First-principles data

GaCdPS (R3m), antisite P on the S sublattice; r²SCAN with HSE06 band edges (remark: further charges may be stable); (1-/0) level relative to the valence band maximum: 0.62 eV; (1-/0) level's depth below the conduction band minimum: 1.51 eV
LiB3O5 (P21), temperature: 300; r2SCAN meta-GGA; κ_L along c at 300 K (r2SCAN-BTE): 3.42 W/mK [experiment: LiB3O5 (Pna21): thermal conductivity 3.5 W/(m K) (single crystal)]
magnesium fluoride (I41/amd), at 300 K; r2SCAN meta-GGA; frequency at 50% cumulative lattice thermal conductivity for 100 nm grains: 135 cm^-1; frequency at 90% cumulative lattice thermal conductivity for 100 nm grains: 317 cm^-1
Nb3PtN (Cmcm); r2SCAN meta-GGA; volume-normalized absorption cross section of a small nanosphere in water (400–700 nm): 12 μm²/μm³; volume-normalized absorption cross section of a small nanosphere in water (700–1350 nm): 3.8 μm²/μm³
calcium pyrovanadate (C2/m); HSE06 hybrid DFT; calculated minimum direct energy gap: 4.94 eV [experiment: Ca2V2O7 (P-1): band gap 2.67 eV (powder, UV-visible absorption edge)]
MnF5 (Pnma); r²SCAN+U+rVV10; energy above the convex hull: 74 meV per atom; ρ_calc: 3.21 g/cc
Ag5Br6 (C2/m); r²SCAN+rVV10; ε_2 at 3 eV excluding the intraband (Drude) term: 0.12; ε_2 at 5 eV excluding the intraband (Drude) term: 5.7
Al2Ca3Si3O12 (Ia-3d), Mg on the Al site, in the growth that favours it most; r²SCAN with HSE06 band edges (remark: further charges may be stable); defect formation energy E^f for a mid-gap Fermi level: -0.51 eV
Sn7Pd12Ba2 (P-3); r2SCAN meta-GGA; mean net atomic charge of Ba from Bader analysis: 1.25 e; mean net atomic charge of Pd from Bader analysis: -0.50 e; mean net atomic charge of Sn from Bader analysis: 0.49 e
YAP (yttrium orthoaluminate); r2SCAN meta-GGA; DOS effective mass of electrons m_de: 3.47 m_0; hole DOS mass: 3.18 m_0; smallest splitting between the lowest and next conduction bands near the conduction band minimum: 0.10 eV; minimum directional electron effective mass: 1.14 m_0; maximum directional electron effective mass: 4.35 m_0; energy separation between the CBM and the opposite-spin conduction band edge: 0.00 eV
OsTcB4 (P-6m2); PBEsol+DMFT at 600 K with a fixed double counting; magnetic-ion character at the poorer band edge in DMFT, set to 0 if gapless or if a wide band determines the gap: 0.00 %
InAu2Ag3 (C2/m); r2SCAN meta-GGA; cell volume per atom: 18 Å³ per atom